r2SCAN run on CoSc4Ge in P4/mcc finished: mean atomic volume = 20.1 Å³ per atom
MACE-MPA-0 (machine-learned potential) run on Cd2LiP2 in I4/mmm finished: mean atomic volume = 20.7 Å³ per atom
r2SCAN run on FeNiBa2O6 in R-3m finished: mean atomic volume = 12.7 Å³ per atom
HSEsol run on BeMgSiC2 in P3m1 finished: mean atomic volume = 9.3 Å³ per atom
r2SCAN run on MgIrH3 in P-3m1 finished: mean atomic volume = 9.5 Å³ per atom
r2SCAN+rVV10 run on Sr(OH)F·2H2O in Pmc21 finished: mean atomic volume = 9.5 Å³ per atom
r2SCAN+D4 run on zirconium nitride chloride in P3m1 finished: mean atomic volume = 19.0 Å³ per atom; vs observed: ZrNCl (R-3m): volume = 17.29 Å³/atom (diffraction)
PBE run on yttrium borate in R-3c finished: mean atomic volume = 12.1 Å³ per atom; vs observed: YBO3 (Cmcm): volume = 10.89 Å³/atom (diffraction)
r2SCAN run on Ta4EuC4N in R3m finished: mean atomic volume = 11.9 Å³ per atom
PBE+D4 run on zinc-blende beryllium telluride, +2.4% (110) biaxial strain finished: mean atomic volume = 22.7 Å³ per atom
r2SCAN+U run on vanadium antimonate in Cmmm finished: mean atomic volume = 11.0 Å³ per atom
r2SCAN run on hexagonal titanium diboride finished: mean atomic volume = 8.5 Å³ per atom; vs observed: volume = 8.55 Å³/atom (diffraction)
r2SCAN run on Ga2PdS4 in I4/m finished: mean atomic volume = 21.2 Å³ per atom
PBE run on CrAl3O6 in R32 finished: mean atomic volume = 9.0 Å³ per atom
r2SCAN run on Mo2RuB2 in Immm finished: mean atomic volume = 11.1 Å³ per atom
PBE run on K2PtCl4 in P4/mmm finished: mean atomic volume = 30.9 Å³ per atom; vs observed: volume = 29.23 Å³/atom (diffraction)
PBE+D4 run on rock-salt RbBr in Fm-3m finished: mean atomic volume = 42.3 Å³ per atom; vs observed: volume = 40.65 Å³/atom (diffraction)
r2SCAN run on potassium cuprate(III) in Cmcm finished: mean atomic volume = 17.4 Å³ per atom; vs observed: volume = 17.33 Å³/atom (diffraction)
PET-OMat-S+D3(BJ) (machine-learned potential) run on AlGa2BN4 in P-42m, +0.75% (001) biaxial strain finished: mean atomic volume = 9.7 Å³ per atom
EAM (force field) run on D022 TiAl3 in I4/mmm, -0.8% uniaxial strain along [001] (remark: doubtful: it relaxed to a cell whose proportions differ from the given one's by over 8%) finished: mean atomic volume = 16.6 Å³ per atom
RPBE run on B1 hafnium carbide finished: mean atomic volume = 12.8 Å³ per atom
PBE run on VPd3Te4 in P-43m finished: mean atomic volume = 28.8 Å³ per atom
r2SCAN+U run on TiFeBa2O6 in I4/mmm finished: mean atomic volume = 12.7 Å³ per atom
r2SCAN run on RbO3Cl in R3m finished: mean atomic volume = 17.1 Å³ per atom; vs observed: volume = 17.51 Å³/atom (diffraction)
r2SCAN run on half-Heusler NiMnSb in F-43m finished: mean atomic volume = 17.0 Å³ per atom; vs observed: volume = 17.35 Å³/atom (diffraction)
LAK run on AlNa3P2 in Ibam finished: mean atomic volume = 22.1 Å³ per atom; vs observed: volume = 22.63 Å³/atom (diffraction)
r2SCAN run on FeSi4P4 in P1 finished: mean atomic volume = 15.9 Å³ per atom
rSCAN run on wurtzite MgO in P63mc finished: mean atomic volume = 11.7 Å³ per atom; vs observed: MgO (Fm-3m): volume = 9.31 Å³/atom (296 K, diffraction)
r2SCAN run on HgSi2O4 in F-43m finished: mean atomic volume = 15.0 Å³ per atom
PBE run on MnCa2SbO6 in P21/c finished: mean atomic volume = 12.1 Å³ per atom
r2SCAN+U run on CrLi2Cl4 in C2/c finished: mean atomic volume = 20.5 Å³ per atom; vs observed: volume = 20.39 Å³/atom (diffraction)
r2SCAN run on ErRhSn in P-62m finished: mean atomic volume = 20.4 Å³ per atom; vs observed: volume = 20.32 Å³/atom (diffraction)